PBEsol run on LuNbO₄ in I4₁/amd, #141 finished: lowest zone-center optical phonon frequency (negative if imaginary) = 73.87 cm^-1, average electronic part of the relative permittivity = 4.206, mean coefficient of linear thermal expansion at room temperature = 3.571 10⁻⁶/K, Grüneisen coefficient at a temperature of 300 K = 0.657, Cp (300 K) = 116.76 J/(mol K), entropy at 298.15 K = 141.00 J/(mol K)
PBEsol, harmonic, at constant volume run on CsNd₂CuSe₄ in Cmcm, #63 finished: isochoric heat capacity at T = 298 K from harmonic lattice dynamics (DFT-PBEsol) = 193.6 J/(mol K)
r2SCAN+rVV10, harmonic run on DyB3O6 in P1 finished: upper-to-lower edge frequency ratio of the lowest phonon band gap (r2SCAN, 1 if no gap) = 1.01, zero-point vibrational energy (ZPVE) from the r2SCAN meta-GGA = 115.4 meV per atom, r2SCAN vibrational entropy at 298 K = 139 J/(mol K)
PBEsol, harmonic run on SrSmCoO₄ in I4mm, #107 finished: PBEsol vibrational entropy S_vib at 298 K = 152.6 J/(mol K), minimum phonon wavenumber over wave vectors that double the unit cell (DFT-PBEsol, negative when imaginary) = 62 cm^-1, highest zone-centre vibrational frequency in PBEsol neglecting LO–TO splitting = 636 cm^-1, PBEsol mean phonon frequency ⟨ω⟩ = 309 cm^-1, phonon zero-point energy (ZPE) with the PBEsol functional = 57.6 meV per atom, PBEsol first phonon gap edge ratio (upper/lower, 1 if gapless) = 1.06
PBEsol, harmonic run on Ra2SrCl6 in Immm finished: PBEsol first phonon gap edge ratio (upper/lower, 1 if gapless) = 1, phonon zero-point energy (ZPE) with the PBEsol functional = 22.0 meV per atom, PBEsol vibrational entropy S_vib at 298 K = 377.1 J/(mol K)
PBEsol, harmonic, at constant volume run on CsPb₂InO₆ in C2/m, #12 finished: isochoric heat capacity at T = 298 K from harmonic lattice dynamics (DFT-PBEsol) = 209 J/(mol K)
PET-OMAD-S (machine-learned potential) run on cubic Rb₂Te finished: mean coefficient of linear thermal expansion at room temperature = 35.56 10⁻⁶/K, Grüneisen coefficient at a temperature of 300 K = 1.571, Cp (300 K) = 77.91 J/(mol K), entropy at 298.15 K = 166.65 J/(mol K)
PET-OMAD-S (machine-learned potential) run on fluorite-type SrCl2 in Fm-3m, at 1.5 GPa finished: lowest zone-center optical phonon frequency (negative if imaginary) = 153.7 cm^-1, mean coefficient of linear thermal expansion at room temperature = 19.85 10⁻⁶/K, Grüneisen coefficient at a temperature of 300 K = 1.776, Cp (300 K) = 74.01 J/(mol K), entropy at 298.15 K = 110.97 J/(mol K) [experimental value: SrCl2 (Fm-3m) at ambient pressure: linear thermal expansion coefficient 20.8 10⁻⁶/K (273 K, constant term of fitted polynomial, slightly extrapolated to 0 °C, X-ray diffraction), heat capacity 75.6 J/(mol K) (298.15 K, evaluated compilation); SrCl2 (α, Fm-3m) at ambient pressure: standard entropy 114.85 J/(mol K) (298 K)]
PET-OMAD-S (machine-learned potential) run on rock-salt LiBr in Fm-3m finished: mean coefficient of linear thermal expansion at room temperature = 38.47 10⁻⁶/K, Grüneisen coefficient at a temperature of 300 K = 1.738, Cp (300 K) = 49.96 J/(mol K), entropy at 298.15 K = 72.46 J/(mol K) [experimental value: linear thermal expansion coefficient 48.9 10⁻⁶/K (295 K, compiled room-temperature measurements), Grüneisen parameter 1.88 (NaCl structure, 298 K, thermodynamic), heat capacity 48.9 J/(mol K) (300 K), standard entropy 74.3 J/(mol K) (298 K)]
PBEsol, quasi-harmonic to first order, at constant pressure run on Pr₂PbN in P6₃/mmc, #194 finished: molar heat capacity C_p at room temperature using the PBEsol functional = 95.2 J/(mol K)
PET-OMAD-S (machine-learned potential) run on Heusler ScPd₂Al finished: lowest zone-center optical phonon frequency (negative if imaginary) = 95.68 cm^-1, mean coefficient of linear thermal expansion at room temperature = 14.18 10⁻⁶/K, Grüneisen coefficient at a temperature of 300 K = 2.270, Cp (300 K) = 96.68 J/(mol K), entropy at 298.15 K = 141.96 J/(mol K)
PET-OMAD, harmonic (on a structure that the potential relaxed and DFT didn't) run on Ag₂BaTe₂ in I4/mmm, #139, element: Ag finished: upper edge divided by lower edge of the lowest-frequency gap in the phonon spectrum computed with a machine-learning force field (1 without a gap) = 1, zero-point energy from a machine-learned potential = 14.7 meV per atom, vibrational entropy at 298 K from a machine-learning potential = 259.5 J/(mol K), lattice specific heat C_v at 298 K (harmonic phonons, ML potential) = 123.0 J/(mol K), MLIP-predicted mean silver phonon frequency = 73 cm^-1, single-axis rms vibrational amplitude of silver at 298 K with a machine learning interatomic potential = 0.154 Å
PET-OMAD-S (machine-learned potential) run on IrPd in P4/mmm finished: mean coefficient of linear thermal expansion at room temperature = 10.31 10⁻⁶/K, Grüneisen coefficient at a temperature of 300 K = 3.070, Cp (300 K) = 48.94 J/(mol K), entropy at 298.15 K = 69.70 J/(mol K)
PET-OMAD-S (machine-learned potential) run on wurtzite CdSe in P6₃mc, #186 finished: lowest zone-center optical phonon frequency (negative if imaginary) = 31.77 cm^-1, mean coefficient of linear thermal expansion at room temperature = 4.116 10⁻⁶/K, α_⊥c(300 K) = 3.128 10⁻⁶/K, c-axis coefficient of thermal expansion (CTE) at room temperature = 6.093 10⁻⁶/K, Grüneisen coefficient at a temperature of 300 K = 0.445, Cp (300 K) = 48.24 J/(mol K) [experimental value: linear thermal expansion coefficient 3.8 10⁻⁶/K (300 K), linear thermal expansion coefficient 4.4 10⁻⁶/K (wurtzite, in the basal plane, 300 K), linear thermal expansion coefficient 2.45 10⁻⁶/K (wurtzite, along c, 300 K), heat capacity 48.2 J/(mol K)]
a learned potential, quasi-harmonic to first order, at constant pressure, on a structure that the potential relaxed and DFT didn't run on Ni₂HgIn in Fm3̄m, #225 finished: heat capacity at constant pressure at 300 K by a learned potential = 100.0 J/(mol K)
a learned potential, harmonic, at constant volume, on a structure that the potential relaxed and DFT didn't run on MgRuGe in Pnma, #62, element: Ge finished: lattice specific heat C_v at 298 K (harmonic phonons, ML potential) = 69.3 J/(mol K)
PET-OMAD-S (machine-learned potential) run on B2 YRh in Pm3̄m, #221 finished: mean coefficient of linear thermal expansion at room temperature = 10.65 10⁻⁶/K, Grüneisen coefficient at a temperature of 300 K = 1.699, Cp (300 K) = 49.06 J/(mol K), entropy at 298.15 K = 78.80 J/(mol K)
PET-OMAD-S (machine-learned potential) run on zinc-blende InSb in F-43m finished: mean coefficient of linear thermal expansion at room temperature = 0.167 10⁻⁶/K, Grüneisen coefficient at a temperature of 300 K = 0.020, Cp (300 K) = 48.34 J/(mol K), entropy at 298.15 K = 87.72 J/(mol K) [experimental value: linear thermal expansion coefficient 4.7 10⁻⁶/K (sphalerite, 300 K), Grüneisen parameter 0.8, heat capacity 49.5 J/(mol K) (298.15 K), standard entropy 86.2 J/(mol K) (298.15 K)]
a learned potential, quasi-harmonic to first order, at constant pressure, on a structure that the potential relaxed and DFT didn't run on NdBO₃ in Pnma, #62 finished: heat capacity at constant pressure at 300 K by a learned potential = 84.0 J/(mol K)
PET-OMAD-S (machine-learned potential) run on akimotoite (MgSiO₃), at 6 GPa finished: entropy at 298.15 K = 52.40 J/(mol K) [experimental value: MgSiO3 (R-3) at ambient pressure: standard entropy 53.7 J/(mol K) (298.15 K, thermal relaxation calorimetry)]
LDA run on bcc Na (remark: doubtful) finished: mean coefficient of linear thermal expansion at room temperature = 48.97 10⁻⁶/K, Grüneisen coefficient at a temperature of 300 K = 1.086, Cp (300 K) = 26.00 J/(mol K), entropy at 298.15 K = 47.83 J/(mol K) [experimental value: linear thermal expansion coefficient 72 10⁻⁶/K (bcc, 273 to 373 K), Grüneisen parameter 1.25 (298 K, from thermal expansion data), heat capacity 28.3 J/(mol K) (298 K), standard entropy 51.3 J/(mol K) (298.15 K, evaluated compilation)]
PBEsol run on CdZnTe2 in P3m1 finished: lowest zone-center optical phonon frequency (negative if imaginary) = 30.87 cm^-1, mean coefficient of linear thermal expansion at room temperature = 6.471 10⁻⁶/K, α_⊥c(300 K) = 6.819 10⁻⁶/K, c-axis coefficient of thermal expansion (CTE) at room temperature = 5.774 10⁻⁶/K, Grüneisen coefficient at a temperature of 300 K = 0.665, Cp (300 K) = 97.28 J/(mol K)
PET-OMAD-S (machine-learned potential) run on zincblende CdS in F4̄3m, #216 finished: mean coefficient of linear thermal expansion at room temperature = 3.453 10⁻⁶/K, Grüneisen coefficient at a temperature of 300 K = 0.402, Cp (300 K) = 46.42 J/(mol K), entropy at 298.15 K = 73.18 J/(mol K) [experimental value: CdS (P63mc): Grüneisen parameter 0.49 (298 K), heat capacity 48.68 J/(mol K) (298.15 K), standard entropy 69 J/(mol K) (298 K); CdS (phase not stated): linear thermal expansion coefficient 4.2 10⁻⁶/K (polycrystal, 300 K, pressed)]
a learned potential, harmonic, at constant volume, on a structure that the potential relaxed and DFT didn't run on CaAl2O4 in P21/c finished: lattice specific heat C_v at 298 K (harmonic phonons, ML potential) = 118.3 J/(mol K) [experimental value: heat capacity 120.8 J/(mol K) (298.15 K)]
PBEsol run on AgAl in I4₁/amd, #141 finished: entropy at 298.15 K = 75.08 J/(mol K)
a learned potential, harmonic, at constant volume, on a structure that the potential relaxed and DFT didn't run on Y₂BP₇O₂₂ in R3c, #161 finished: lattice specific heat C_v at 298 K (harmonic phonons, ML potential) = 483 J/(mol K)
PBEsol run on AlGaP₂ in P4̄m2, #115 finished: mean coefficient of linear thermal expansion at room temperature = 3.871 10⁻⁶/K, Grüneisen coefficient at a temperature of 300 K = 0.575, Cp (300 K) = 85.04 J/(mol K), entropy at 298.15 K = 95.08 J/(mol K)
PBEsol run on laurite (RuS₂) finished: lowest zone-center optical phonon frequency (negative if imaginary) = 178.8 cm^-1, mean coefficient of linear thermal expansion at room temperature = 5.951 10⁻⁶/K, Grüneisen coefficient at a temperature of 300 K = 1.494, Cp (300 K) = 62.19 J/(mol K), entropy at 298.15 K = 55.77 J/(mol K) [experimental value: heat capacity 14.861 cal/(mol K) (298 K), standard entropy 56.04 J/(mol K) (powder, 298.15 K, adiabatic calorimetry)]
PBEsol, harmonic run on AlB2-type TbB₂ finished: PBEsol highest phonon frequency ω_max = 668 cm^-1, GGA-PBEsol frequency of the leading phonon instability (negative, 0 if absent) = 0 cm^-1, minimum PBEsol ω_opt at Γ (< 0 if imaginary) = 337 cm^-1, isochoric heat capacity at T = 298 K from harmonic lattice dynamics (DFT-PBEsol) = 54.9 J/(mol K)
PET-OMAD-S (machine-learned potential) run on NaCl-type ScSe finished: mean coefficient of linear thermal expansion at room temperature = 9.668 10⁻⁶/K, Grüneisen coefficient at a temperature of 300 K = 1.397, Cp (300 K) = 47.52 J/(mol K), entropy at 298.15 K = 65.22 J/(mol K)
PBEsol, harmonic run on KGaGe₂S₆ in P1, #1 finished: phonon zero-point energy (ZPE) with the PBEsol functional = 38.7 meV per atom, PBEsol vibrational entropy S_vib at 298 K = 322 J/(mol K), isochoric heat capacity at T = 298 K from harmonic lattice dynamics (DFT-PBEsol) = 224 J/(mol K)
PBEsol run on B2 TiRu finished: mean coefficient of linear thermal expansion at room temperature = 6.391 10⁻⁶/K, Grüneisen coefficient at a temperature of 300 K = 1.673, Cp (300 K) = 46.16 J/(mol K), entropy at 298.15 K = 52.40 J/(mol K)